{"formula": "tetragonal InLuScZn", "sg": "I4/mmm", "case": "-3% biaxial strain parallel to (110)", "xc": "DFT-PBEsol", "frequency of the lowest Γ-point optical mode (negative values denote imaginary frequencies) [cm⁻¹]": 63.67}
{"formula": "TiV2B4", "sg": "Immm", "xc": "DFT-r2SCAN", "mean Bader basin volume V_Bader of Ti [Å3]": 7.9, "mean Bader basin volume V_Bader of V [Å3]": 9.1, "mean Bader basin volume V_Bader of B [Å3]": 8.8}
{"formula": "tetragonal HoOs2Si2(103)", "sg": "I4/mmm", "case": "outermost layer Os, subsurface Si", "xc": "DFT-r2SCAN", "displacement of surface osmium atoms away from the middle of the slab [Å]": -0.12}
{"formula": "orthorhombic Fe2O5Sr3", "sg": "Immm", "xc": "DFT-HSE06", "E_f [eV atom⁻¹]": -2.34}
{"formula": "hexagonal Au3Ga6Sr2", "sg": "P-62m", "xc": "DFT-r2SCAN", "hyperbolic bandwidth [eV]": 0.00, "interband ε2 averaged over 800–2500 nm": 48}
{"formula": "melt-quenched amorphous SiC0.316 (ρ = 2.525 g/cm³)", "xc": "r2SCAN with HSE06's shift", "remark": "a learned potential made the glass; this method failed a lab check: refractive index", "refractive index n at λ = 633 nm": 3.936}
{"formula": "monoclinic Au3Pd6Sb", "sg": "P2_1/m", "xc": "DFT-r2SCAN", "nearest-neighbour bond length d(Pd–Sb) [Å]": 2.60, "nearest-neighbour Pd–Pd distance [Å]": 2.74, "nearest-neighbour bond length d(Pd–Au) [Å]": 2.77}
{"formula": "trigonal ordered Mg0.5Zn0.5O", "sg": "P3m1", "case": "p-type carriers", "xc": "r2SCAN+SOC", "S (900 K, doping 1e+18 cm⁻³) [μV/K]": 805, "S (900 K, doping 1e+19 cm⁻³) [μV/K]": 607, "S (900 K, doping 1e+20 cm⁻³) [μV/K]": 409, "S (900 K, doping 1e+21 cm⁻³) [μV/K]": 213}
{"formula": "SrCu2SiS3Se", "sg": "P1", "xc": "DFT-PBEsol", "remark": "without LO-TO splitting", "highest optical phonon frequency at Γ [cm⁻¹]": 492}
{"formula": "cubic CaI8Na6", "sg": "Fm-3m", "xc": "r2SCAN+rVV10", "energy above hull (E_hull) [meV per atom]": 1, "cohesive energy of the solid [eV atom⁻¹]": 2.92, "density ρ [g/cc]": 3.81, "formation enthalpy with spin-orbit coupling [eV atom⁻¹]": -1.531}
{"formula": "orthorhombic Ag5Se", "sg": "Cmmm", "xc": "DFT-r2SCAN", "Ag 4d partial density of states at the Fermi level per eV per Ag atom": 0.028, "Se 4p partial density of states at the Fermi level per eV per Se atom": 0.25}
{"formula": "trigonal Cl9CsRb2Sb2", "sg": "P-3m1", "xc": "r2SCAN+rVV10", "m*_DOS (electrons) [m_0]": 2.5, "effective density of states in the conduction band at 300 K [cm⁻³]": 9.9e+19, "energy of the next conduction band above the lowest one [eV]": 0.00, "mh [m_0]": 0.80, "hole DOS mass mdh [m_0]": 0.96, "effective valence band density of states (300 K) [cm⁻³]": 2.4e+19}
{"formula": "orthorhombic PtRh2(100)", "sg": "Pnma", "case": "10.8 Å thick film", "xc": "DFT-PBEsol", "density of states N(E) averaged over approximately EF ± 0.2 eV [states/eV per atom]": 1.733}
{"formula": "Si-III", "expt.": "Si (diamond cubic, Fd-3m): highest zone-centre phonon 520 cm⁻¹ (single crystal, micro-Raman)", "xc": "DFT-r2SCAN", "remark": "without LO-TO splitting", "highest optical phonon frequency at Γ [cm⁻¹]": 454}
{"formula": "HfFeAs", "sg": "Pnma", "xc": "DFT-r2SCAN", "cell volume per atom [A^3/atom]": 15.5}
{"formula": "RbTl(BH4)2", "sg": "R-3m", "xc": "DFT-r2SCAN", "calculated band gap [eV]": 4.96}
{"formula": "Al2GeSe", "sg": "I-42d", "xc": "DFT-r2SCAN", "powder SHG coefficient [pm/V]": 41.2, "d_max for E(2ω) ∥ E(ω) [pm/V]": 56.3, "Miller's delta [pm/V]": 0.074}
{"formula": "melt-quenched amorphous Sb-Se-As (36 at.% Se and 28 at.% As, balance Sb)", "xc": "r2SCAN with HSE06's shift", "remark": "a learned potential made the glass; this method failed a lab check: Tauc gap, between like materials", "calculated Tauc band gap [eV]": 0.817}
{"formula": "trigonal GaMoO5Zn2", "sg": "P3m1", "xc": "DFT-r2SCAN", "largest local moment [Bohr magnetons]": 1.69, "spontaneous magnetization [T]": 0.00, "ferromagnetic stabilization energy relative to the lowest competing magnetic order [meV per magnetic atom]": -103}
{"formula": "rhombohedral NiO", "sg": "R-3m", "case": "uniaxial strain ε = -2.25% along [11-20]", "xc": "LDA+U", "total magnetic moment per atom [μB/atom]": 0.00}
{"formula": "Fe2RhCu", "sg": "I4/mmm", "xc": "DFT-r2SCAN", "unscreened free-carrier plasma energy ħω_p [eV]": 6.16, "lowest principal unscreened plasma frequency [eV]": 6.03, "plasmonic FOM (−Re ε/Im ε) at 633 nm": 0.30, "percentage of solar radiation absorbed by an opaque slab [%]": 36, "light transmittance τv of a 10 nm layer [%]": 21, "hyperbolic bandwidth [eV]": 0.00}
{"formula": "cubic BeSe4Zn3", "sg": "P-43m", "xc": "DFT-r2SCAN", "r2SCAN-BTE κl ∥ a at 300 K [W m-1 K-1]": 15.97, "lattice contribution to the thermal conductivity along b at 300 K (Boltzmann transport, r2SCAN meta-GGA) [W m-1 K-1]": 15.97, "κph ∥ c (300 K, BTE, r2SCAN) [W m-1 K-1]": 15.97, "phonon mean free path at 50% cumulative lattice thermal conductivity at 300 K (BTE, r2SCAN) [nm]": 125.0, "lattice contribution to the thermal conductivity at 300 K (directional average, single isotope per element, r2SCAN + BTE) [W m-1 K-1]": 17.23, "Γ_4ph/Γ_total of heat-carrying phonons (r2SCAN, 300 K) [%]": 13.3}
{"formula": "antiperovskite CSc3Tl", "xc": "DFT-r2SCAN", "free-carrier plasma frequency [eV]": 0.53, "RMS Fermi velocity [×10⁵ m/s]": 2.07, "resistivity–mean free path product (ρλ) [×10⁻¹⁶ Ω m²]": 384}
{"formula": "orthorhombic AtInO", "sg": "Pmmn", "xc": "DFT-HSE06", "calculated monolayer bandgap Eg [eV]": 1.48}
{"formula": "rhombohedral BiCa2IrO6", "sg": "R-3", "xc": "DFT-r2SCAN", "elastic stiffness constant C15 [GPa]": -9.3}
{"formula": "CoFeS2", "sg": "Aem2", "case": "at 300 K", "xc": "r2SCAN+rVV10", "median vg (heat carriers, lowest-κ direction) [km s⁻¹]": 1.3, "median τph (heat carriers, lowest-κ direction) [ps]": 44}
{"formula": "W2Re3C", "sg": "P-6m2", "xc": "DFT-r2SCAN", "total magnetic moment per atom [μB/atom]": 0.00}
{"formula": "trigonal BCd2", "sg": "P-3m1", "case": "constrained to the Mg2B lattice", "xc": "DFT-PBEsol", "mean nearest-neighbour distance [Å]": 2.488, "d_avg (Cd site to first-shell neighbours) [Å]": 2.933}
{"formula": "hexagonal GaN", "case": "P_N-Be_Ga complex", "xc": "DFT-HSE06", "remark": "Be_Ga–P_N can rearrange into a lower defect; shallow levels aren't counted", "lowest charge at which the defect is stable [e]": -1}
{"formula": "trigonal Bi2In2Se5", "sg": "P-3m1", "xc": "r2SCAN+rVV10", "D(EF) [per eV per atom]": 0.16}
{"formula": "tetragonal Al2CoTi", "sg": "P4/mmm", "xc": "DFT-r2SCAN", "Ti 3d orbital occupancy per atom": 3.0, "occupied Ti 3d band center relative to the Fermi level [eV]": -1.40, "Co 3d orbital occupancy per atom": 8.1, "occupied Co 3d band center relative to the Fermi level [eV]": -1.98, "Al 3p orbital occupancy per atom": 2.4, "occupied Al 3p band center relative to the Fermi level [eV]": -3.65}
{"formula": "tetragonal AlNb2Sc", "sg": "P4/mmm", "xc": "DFT-r2SCAN", "free-carrier plasma frequency [eV]": 3.47, "RMS Fermi velocity [×10⁵ m/s]": 3.84, "resistivity–mean free path product (ρλ) [×10⁻¹⁶ Ω m²]": 17.1, "plasma frequency along the direction where it is lowest [eV]": 3.32, "largest principal value of ωp [eV]": 3.76, "ρλ product along the best axis [×10⁻¹⁶ Ω m²]": 15.2}